DFT results

compound  symmetry  system  method  remark  result  measured
tetragonal MgAs$_{2}$  I4$_{1}$22, No. 98  Ge-for-As substitution (GeAs)  r2SCAN with HSE06 band edges  -  (+/0) defect level above the top of the valence band 0.40 eV; (+/0) defect level below the bottom of the conduction band 1.09 eV; (0/-) defect level above the top of the valence band 0.62 eV; (0/-) defect level below the bottom of the conduction band 0.86 eV  -
amorphous Hf$_{18.9}$La$_{14.8}$Al$_{4.2}$O$_{54.1}$N$_{8.1}$  -  -  r2SCAN+rVV10  a learned potential made the glass  volumetric mass density 7.62 g/cc  -
antifluorite rubidium oxide  Fm-3m, No. 225  -  r2SCAN+rVV10  -  mean onsite force constant of the rubidium atoms 48 N/m; mean onsite force constant of the oxygen atoms 44 N/m  -
tetragonal PbSr$_{4}$Te$_{5}$  I4/mmm, No. 139  -  optB86b-vdW  -  calculated minimum direct band gap 1.422 eV  -
ZrRu(111) on a Bi(0001) substrate  -  -  r2SCAN+rVV10  -  work of separation W$_{sep}$ 2.68 J/m^2; minimum interfacial distance 2.87 angstrom; Φ(ZrRu) − Φ(Bi) -0.04 eV  -
orthorhombic SrBa$_{2}$O$_{3}$  Fddd, No. 70  -  DFT-r2SCAN  -  modulus of rigidity (G) 42.4 GPa; elastic modulus (E) 108 GPa; transverse contraction ratio 0.27; crystal density 5.71 g/cc; hydrostatic bulk modulus 79.7 GPa; universal anisotropy 0.04  -
tetragonal Ir$_{4}$Ru$_{4}$Fe  I4/mmm, No. 139  -  DFT-r2SCAN  -  Fe magnetic moment 2.99 Bohr magnetons; Ru magnetic moment -0.12 Bohr magnetons; Ir magnetic moment -0.10 Bohr magnetons  -
monoclinic ordered FeAs$_{0.5}$P$_{1.5}$  Pm, No. 6  -  DFT-r2SCAN  -  frequency of the most intense Raman mode 318 1/cm; percent of the area under the Raman spectrum due to the strongest band 22; scattering efficiency of the strongest Raman line 1600 ×10⁻⁹ per cm per sr; total Raman scattering efficiency S 7200 ×10⁻⁹ per cm per sr; ⟨ε$_{∞}$⟩ 19.35  -
tetragonal Na$_{2}$Cs$_{2}$OAt$_{2}$  I4/mmm, No. 139  -  DFT-HSE06  doubtful  hole effective mass m$_{h}$* harmonically averaged over directions 2.380 m₀  -
wurtzite HgSe  P63mc  -  r2SCAN+rVV10  -  average volume per atom 29.0 Å³ per atom  HgSe (F-43m): volume = 28.15 Å³/atom (diffraction)
C8H14CaCl2N6O4  P-1  -  r2SCAN+rVV10 shifted to the HSE06 gap  -  refractive index n for 589 nm light polarised at 40° to the c axis 1.53; refractive index n for 589 nm light polarised at 59° to the c axis 1.79; RI at 589 nm (vibration direction 24° from a) 1.83  -
orthorhombic Al$_{9}$Ru$_{2}$Y$_{3}$  Immm, No. 71  -  BEEF-vdW  -  N(E) within ~0.4 eV of E$_{F}$ 0.421 states/eV per atom  -
orthorhombic SnTi$_{2}$Sc (010)  Cmcm, No. 63  top layer Sc, then Sn  DFT-r2SCAN  -  electron work function 3.26 eV  -
rhombohedral Na$_{2}$GeTeO$_{6}$  R-3, No. 148  on the lattice of Na2TiTeO6  DFT-HSE06  -  lowest optical phonon frequency at Γ (imaginary shown as negative) 84.29 1/cm  -
tetragonal Ni$_{2}$YGe$_{3}$  I4/mmm, No. 139  -  DFT-r2SCAN  metallic, and in good metals electrons carry most of the heat  ratio of bulk modulus to shear modulus 1.99; speed of sound (longitudinal) 5.32 km s⁻¹; v$_{t}$ 2.92 km s⁻¹; average elastic wave velocity v$_{m}$ 3.26 km s⁻¹; Debye temperature T$_{D}$ 382 K; glass limit of κ$_{lat}$ 0.96 W/(m·K)  -
SrAgSF  P4/nmm  -  DFT-r2SCAN  -  centre of the most intense infrared absorption band 126 1/cm; intensity of the strongest IR band 424 km/mol; total IR intensity 1158 km/mol; frequency of the highest polar LO mode 380 1/cm  -